Laboratory data

GdRu2Ge2 (CeAl2Ga2 type, I4/mmm, 10 atoms per cell) | experimental | conventional cell volume 177.1 Å³
KNiF3 (cubic, Pm-3m, Z = 1, single crystal, 295.6 K, X-ray Bond technique) | experimental | conventional cell volume 64.53 Å³
CsMnP (P4/nmm, Z = 2, diffraction) | experimental | conventional cell volume 160 Å³
Cs2TmCl4 (I4/mmm, Z = 2, diffraction) | experimental | conventional cell volume 510.7 Å³
CdPH8C6ClO3 (C2/c, 160 atoms per cell, diffraction) | experimental | conventional cell volume 1765 Å³
K2Te (antifluorite, Fm-3m, Z = 4) | experimental | conventional cell volume 541.7 Å³
FePH4O6 (Pbca, Z = 8, 295 K, diffraction) | experimental | conventional cell volume 867.3 Å³
PdTe (NiAs type, P63/mmc, 4 atoms per cell, 298 K) | experimental | conventional cell volume 84.68 Å³
C4H7O2N3 (P21/c, 64 atoms per cell, 90 K, diffraction) | experimental | conventional cell volume 560.5 Å³
CuAgS (Cmcm, Z = 4, diffraction) | experimental | conventional cell volume 216 Å³
BH6CN (P21/c, Z = 4, 100 K, diffraction) | experimental | conventional cell volume 271.7 Å³
Co (β, fcc, Fm-3m, 4 atoms per cell, 298 K) | experimental | conventional cell volume 44.81 Å³
Rb2CoF4 (K2NiF4 type, I4/mmm, Z = 2) | experimental | conventional cell volume 233.7 Å³
Pr3MnBi5 (P63/mcm, 18 atoms per cell, 193 K, X-ray diffraction) | experimental | conventional cell volume 511.7 Å³
Si2N2O (Cmc21, Z = 4, diffraction) | experimental | conventional cell volume 236.2 Å³
C6HON2S4 (Fdd2, Z = 16, 296 K, diffraction) | experimental | conventional cell volume 3485 Å³
Ba3Bi2TeO9 (P-3c1, Z = 2, diffraction) | experimental | conventional cell volume 492.1 Å³
MgCr2O4 (cubic spinel, Fd-3m, Z = 8, 20 K, synchrotron x-ray powder diffraction) | experimental | conventional cell volume 575.8 Å³
Pr2Ni2Cd (P4/mbm, 10 atoms per cell, single crystal, single-crystal X-ray diffraction) | experimental | conventional cell volume 216 Å³
V2P2PbO14 (P212121, Z = 4, 293 K, diffraction) | experimental | conventional cell volume 1032 Å³
SrGeAu3 (P4/nmm, Z = 2, 110 K, diffraction) | experimental | conventional cell volume 215.2 Å³
U2O2Te (tetragonal, I4/mmm, Z = 2) | experimental | conventional cell volume 197.4 Å³
SO3 (Pna21, 48 atoms per cell, diffraction) | experimental | conventional cell volume 695.6 Å³
Hf6NiSb2 (P-62m, Z = 1, polycrystal, powder XRD) | experimental | conventional cell volume 184 Å³
Gd2Ti2O7 (pyrochlore, Fd-3m, Z = 8) | experimental | conventional cell volume 1057 Å³
N2H8PO3F (Pna21, Z = 4, 307 K, diffraction) | experimental | conventional cell volume 543.3 Å³
HfNiP (Pnma, 12 atoms per cell) | experimental | conventional cell volume 165.4 Å³
Rb2PtF6 (P-3m1, 9 atoms per cell, 298 K, powder X-ray diffraction) | experimental | conventional cell volume 147.5 Å³
ZnRh2O4 (spinel, Fd-3m, 56 atoms per cell) | experimental | conventional cell volume 618.5 Å³
KHoMo2O8 (Pbcn, 48 atoms per cell, 273 K, diffraction) | experimental | conventional cell volume 731.5 Å³
ZrPtSi (Pnma, 12 atoms per cell, powder XRD) | experimental | conventional cell volume 194.1 Å³
Sc3InN (Pm-3m, Z = 1, diffraction) | experimental | conventional cell volume 88.01 Å³